Simulation summary

compound; symmetry; case; theory; remark; calculated bandgap [eV]; experimental value
B3As2Sb; Imm2, orthorhombic; +1.2% biaxial strain in the (010) plane; HSE; -; 1.52; -
AlGa2AsTe3; Cm, monoclinic; -; HSE03; -; 0.60; -
CoRh2Ir; Pmmm; -; HSE; -; 0.00; -
SnTi3C2; P6_3/mmc, hexagonal; -; LDA; -; 0.00; -
TiCsBr4; C2/c, monoclinic; -; HSE; -; 2.94; -
VDy2LiO6; Pm, monoclinic; -; HSE; 4f levels left out; 2.42; -
Sn6H18F2N2Pd; C2/m, monoclinic; -; r2SCAN+rVV10; -; 2.45; -
AlCdAsSe; R3m, rhombohedral; -; GW (G₀W₀@r2SCAN); -; 2.33; -
C2H6Br5SeTa; Cmc21; -; MS1; -; 2.23; -
SnCdAsP; Cc, monoclinic; -; HSE; -; 0.73; -
SnNpCl5; P2_1/m, monoclinic; -; HSE; -; 3.01; -
SnGeBi2Te5; R3m; +2.4% uniaxial strain along [1-100], other dimensions held; r2SCAN0; -; 0.76; -
C4H8N2O3; P2_1, monoclinic; at 3 GPa; GW (G₀W₀@r2SCAN); -; 7.36; C4H8N2O3 (P21) at ambient pressure: optical gap = 4.95 eV (powder, 300 K, optical absorption onset)
Cu2MgBaP2; P-3m1, trigonal; -3% biaxial strain in the (10-10) plane; v2-sregTM; -; 0.00; -
NbInCa2O6; P2_1/c, monoclinic; -; HSE; -; 5.08; -
Ga3AlSeTeS4; Cm; -; HISS; -; 0.82; -
YAuGeS3; Cmcm; -; HSE; -; 1.35; -
CeCm(PO4)2; I-4m2, tetragonal; -; HSE; -; 4.53; -
V3Ga2O8; C2/c, monoclinic; -; HSE; -; 1.84; -
Ag2Ge4O9; Pca2_1, orthorhombic; -; TASK; -; 1.71; -
Bi2SnMg6; Immm, orthorhombic; -; HSE; -; 0.00; -
Ce2CmN3; Immm, orthorhombic; -; HSE; -; 0.00; -
Al2Hf5N3; R-3m, rhombohedral; -0.5% uniaxial strain along [11-20]; HSE; -; 0.00; -
Cs3BSe3O12; P21/c; -; r²SCAN; -; 4.23; -
AcLi2BSe4; I-42m, tetragonal; -; GGA-PBEsol; -; 1.26; -
SnTiS2; P6_3/mmc, hexagonal; -; HSE; -; 0.00; -
Fr2BeH4; Pnma; -; HSE; -; 5.06; -
IrPd5Mo2; Amm2, orthorhombic; +2.25% shear strain between [100] and [001]; r²SCAN; -; 0.00; -
orthorhombic perovskite YLaO3; -; at 3 GPa; B3LYP; -; 6.65; -
TaRbFr2Te4; I-42m, tetragonal; -; HSE; -; 2.13; -
corundum-type In2O3; -; -; HSE; -; 2.80; band gap = 3.0 eV (corundum type, approximate)
PdLiRb2Br6; R-3m, rhombohedral; -; r2SCAN+rVV10; -; 0.00; -